Computed values

monoclinic BPN2F2 (space group P21) was studied in r²SCAN, where its calculated VBM–CBM gap equals 6.56 eV. Within PET-MAD-S 1.6 (machine-learned potential), CuAu-ordered Ga0.5Al0.5N (+1% equibiaxial strain in (001)) is found to have an elastic strain energy of 1.902 meV/atom and a ⟨σ∥⟩ (tension positive) of 2.761 GPa. hexagonal iron monogermanide (transition: Néel) was studied in PBE force theorem, where its Curie–Weiss temperature from the magnetic force theorem equals 639 K, its width of the magnon spectrum from force-theorem calculations equals 389 meV and its spin-wave velocity (magnetic force theorem) equals 19.2 km/s. When it is measured, the Curie-Weiss temperature is 220 K (CoSn type (B35)). Within GGA-PBEsol, cubic Laves phase LaPt2 is found to have a bulk resistivity at room temperature of 27.7 μΩ·cm. Within r2SCAN's bands fitted to HSE06's (with spin-orbit coupling), rhombohedral RbK2Au3As2 (space group R-3m) is found to have a band gap (+) or band overlap (−) of the band structure used, in HSE06 with SOC of 1.17 eV. Within r²SCAN, trigonal SrZn2Sb2 (space group P-3m1) (+3% equibiaxial strain in (0001)) is found to have a calculated VBM–CBM gap of 0.00 eV. Experimentally, unstrained SrZn2Sb2 (P-3m1) has a band gap of 0.27 eV (polycrystal, thermal gap from the Seebeck maximum). Within r²SCAN, NiTi3Te6 (space group P-31c) (no spin) is found to have a density ρ of 6.63 g/cm^3, a cohesive energy Ec of 3.93 eV atom⁻¹ and an electronic DOS g(EF) of 0.524 per eV per atom. 4H-germanium was studied in PET-OMAD-S (machine-learned potential) (remark: without LO-TO splitting), where its maximum zone-center phonon frequency (no LO-TO splitting) equals 284 1/cm. In the lab, Ge (diamond, Fd-3m) shows a highest zone-centre phonon of 300.7 cm⁻¹ (single crystal, 298 K, Raman scattering). D022 HfAl3 (space group I4/mmm) was studied in MACE-MPA-0 (machine-learned potential), where its V/N equals 16.9 Å^3/atom. Within r²SCAN, RhCuAl2 (space group P4/mmm) is found to have a density ρ of 6.99 g/cm^3, a formation energy with respect to competing phases of 56 meV/atom, a cohesive energy Ec of 4.83 eV atom⁻¹ and an electronic DOS g(EF) of 0.27 per eV per atom. Within GGA-PBEsol, the tetragonal ordered Sn0.5Ge0.5O2(100) surface (space group P-421m) (slab thickness = 9.2 Å) is found to have a nearest-neighbor distance averaged over all atoms of 1.898 angstrom, a slab thickness between the outermost nuclei of 9.028 angstrom and a shortest interatomic contact of 1.808 angstrom. Within GGA-PBE, D022 vanadium trialuminide (uniaxially strained by -1.6% along [110]) is found to have a V/N of 14.5 Å^3/atom.